Simulation summary

compound & space group & functional & a-axis resistivity at 300 K [μΩ·cm] & ρ$_{c}$(300 K) [μΩ·cm] & measured \\
\hline
tetragonal Hf$_{2}$Au & I4/mmm & r²SCAN & 20 & 25 & - \\
413 MAX phase AlTi$_{4}$N$_{3}$ & - & r²SCAN & 46 & 44 & resistivity 261 μΩ cm (295 K, research group's compilation) \\